First-principles data

As measured, ZnIn2S4 (R3m) has a band gap of 2.86 eV (300 K, direct, allowed, optical).
Task: estimate the HSE06+D3(BJ) result for 3R-ZnIn<sub>2</sub>S<sub>4</sub>.
Answer: calculated lowest direct band-gap energy E<sub>dir</sub> 1.178 eV

As measured, GeS (Pnma) has a smallest direct gap of 1.6 eV (single crystal, room-temperature absorption).
Task: estimate the LDA (VWN) result for trigonal GeS (P3m1).
Answer: calculated lowest direct band-gap energy E<sub>dir</sub> 1.577 eV